Simulation summary

We ran r²SCAN with HSE06 band edges on the point defect Pb_{Bi} in YBiP2O8 (I-4m2) and found that its trap level E_t − E_v (+1/0) is 1.32 eV, its donor ionization energy (+1/0) is 4.92 eV, its acceptor ionization energy (0/−1) is 1.48 eV and its trap depth E_c − E_t (0/−1) is 4.76 eV.
When InNa2RbF6 (R3) is calculated with r2SCAN, the volume per atom is 16 A^3/atom.
We ran HSE12s on Ga2Ti6As (P-62m) and found that its DOS within ~0.2 eV of E_F is 0.561 states/eV per atom.
When Ca2PbO4 (Pbam) is calculated with r²SCAN+rVV10, the calculated energy gap is 1.9 eV. Experimentally, Ca2PbO4 (Pbam) has an optical gap of 2.94 eV (from a Tauc plot, at an unstated temperature, by diffuse reflectance, on a powder).